| Crystal | Symmetry | Case | experiment | Method | Remark | Result |
|---|---|---|---|---|---|---|
| LaAuZn2In | I-4m2 | - | - | r2SCAN | - | average volume of lanthanum atoms by Bader partitioning 23.5 Å^3; average volume of gold atoms by Bader partitioning 26.1 Å^3; average volume of zinc atoms by Bader partitioning 17.6 Å^3; average volume of indium atoms by Bader partitioning 22.2 Å^3 |
| Li2HfF6 | P-31m | - | - | r2SCAN | - | temperature coefficient of the valence band edge at 300 K (fixed lattice) 1.30 meV/K; zero-point renormalization of the valence band maximum at fixed lattice parameters 688 meV; VB edge energy shift ΔE_v at 300 K excluding lattice expansion 895 meV |
| MgPtTeO6 | P-31c | - | - | a hybrid's calculation of manganese's light (HSE06 ΔSCF on r2SCAN+U's structure, scaled to measurement) | - | Mn²⁺ photoluminescence (PL) energy 2.03 eV |
| AgF | Pm-3m | holes | - | r2SCAN + spin-orbit coupling | The undoped crystal's own electrons and holes change the coefficient by 10 μV/K or more up to 10²¹ per cm³ at 300 K, up to 10²¹ at 600 K and up to 10²¹ at 900 K, and the second set's often at heavier doping and lower temperature too. Those values, of which some even have their sign reversed, hang on the overlap, and on giving electrons and holes the same relaxation time. r2SCAN can close a real gap. HSE06 gives these bands a gap of 1.18 eV | (PF/τ)_max (300 K) 19 ×10¹⁰ W/(m K² s); (PF/τ)_max (600 K) 29 ×10¹⁰ W/(m K² s); (PF/τ)_max (900 K) 22 ×10¹⁰ W/(m K² s) |
| K2ZnSnTe4 | I-42m | - | - | Boltzmann equation in r2SCAN+rVV10 | - | proportion of κ_L due to wave-like phonon tunnelling at 300 K (Boltzmann equation, r2SCAN) 4.40 %; κ_L,max/κ_L,min at 300 K (r2SCAN, BTE) 2.51; 300 K lattice thermal conductivity (LTC) in the lowest-κ direction from r2SCAN Boltzmann transport calculations 1.02 W/mK; mean relative spectral width of the phonon modes at 300 K from Boltzmann transport theory at the r²SCAN level 2.25 %; direction-averaged lattice contribution to the thermal conductivity at 300 K from Boltzmann transport theory at the r2SCAN level 1.54 W/mK |
| BaAl2Si2 | I4/mmm | - | - | r2SCAN + spin-orbit coupling | The undoped crystal's own electrons and holes change the coefficient by 10 μV/K or more up to 10²¹ per cm³ at 300 K, up to 10²¹ at 600 K and up to 10²¹ at 900 K, and the second set's often at heavier doping and lower temperature too. Those values hang on the overlap, and on giving electrons and holes the same relaxation time. r2SCAN can close a real gap. HSE06 gives these bands no gap | σ_aa/τ at zero doping and T = 300 K 180 ×10¹⁸ per Ω m s; σ_aa/τ at zero doping and T = 600 K 180 ×10¹⁸ per Ω m s; σ_aa/τ at zero doping and T = 900 K 190 ×10¹⁸ per Ω m s; intrinsic c-axis conductivity normalised by the relaxation time τ at 300 K 150 ×10¹⁸ per Ω m s; intrinsic c-axis conductivity normalised by the relaxation time τ at 600 K 150 ×10¹⁸ per Ω m s; intrinsic c-axis conductivity normalised by the relaxation time τ at 900 K 150 ×10¹⁸ per Ω m s |
| hcp Zn | P63/mmc | started as hcp | resistivity 5.9 μΩ cm (hexagonal, single crystal, in the basal plane, 298 K), resistivity 6.15 μΩ cm (hexagonal, along c), electron–phonon coupling constant 0.38 (by McMillan's formula, from measured Tc with mu* = 0.13) | PBEsol | - | basal-plane ρ_e-ph at 300 K 5.296 μΩ cm; phonon-limited resistivity along the c axis at 300 K 5.924 μΩ cm; dimensionless electron–phonon coupling λ_el-ph 0.409; electron mean free path (EMFP) at 300 K 17.96 nm |
| NaTlTcCl6 | P-31c | - | - | r2SCAN+rVV10 | - | principal component of the electric field gradient at the technetium site -0.10 ×10²¹ V/m²; Tc quadrupolar asymmetry parameter η_Q 0.49; Tc quadrupolar coupling magnitude 0.311 MHz; frequency of the uppermost Tc NQR line 0.051 MHz; principal component of the electric field gradient at the chlorine site 15.4 ×10²¹ V/m²; Cl quadrupolar asymmetry parameter η_Q 0.17 |
| Ca3ZnO | Pm-3m | biaxial ε_∥ = -2%, (110) plane | - | HSE06 | - | calculated E_g 0.00 eV |
| Ag2BiO3 | Pnn2 | - | - | r2SCAN | - | density of states effective mass for electrons 3.8 m_0; 300 K effective density of conduction-band states N_C 1.8e+20 cm^-3; ΔE to next CB 0.00 eV; hole effective mass m_h* 1.3 m_0; DOS effective mass m*_DOS (holes) 1.3 m_0; effective density of states at the valence band edge at 300 K 3.9e+19 cm^-3 |
| SrSn3 | I4/mmm | - | - | r2SCAN | - | calculated E_g 0.00 eV |
| V2MoCr | R-3m | - | - | r2SCAN | - | principal component of the electric field gradient at the vanadium site 0.18 ×10²¹ V/m²; V quadrupolar asymmetry parameter η_Q 0.00; V quadrupolar coupling magnitude 0.228 MHz; frequency of the uppermost V NQR line 0.049 MHz; principal component of the electric field gradient at the molybdenum site -2.65 ×10²¹ V/m²; Mo quadrupolar asymmetry parameter η_Q 0.00 |
| KNiVO4·H2O | Pmn21 | - | - | r2SCAN+U | - | calculated E_g 3.53 eV |
| LiTl4I5 | R-3m | - | - | r2SCAN+rVV10 | - | ΔE_hull 34 meV per atom; E_coh per atom 2.65 eV/atom; ρ 6.26 g cm⁻³; E_form (SOC) -0.749 eV/atom |
| LiGaCrO4 | C2/c | - | - | HSE06 | - | max abs(m) in Cr atomic spheres 1.73 μ_B |
| MnNi2 | Immm | - | - | LDA | not the ground state | D(E) averaged from about 0.2 eV below to about 0.2 eV above E_F 1.658 states/eV per atom; average band velocity magnitude at E_F 2.045 10⁵ m/s; spin polarization around the Fermi energy 45.94 %; largest single-site spin moment (m_max) 1.336 μ_B |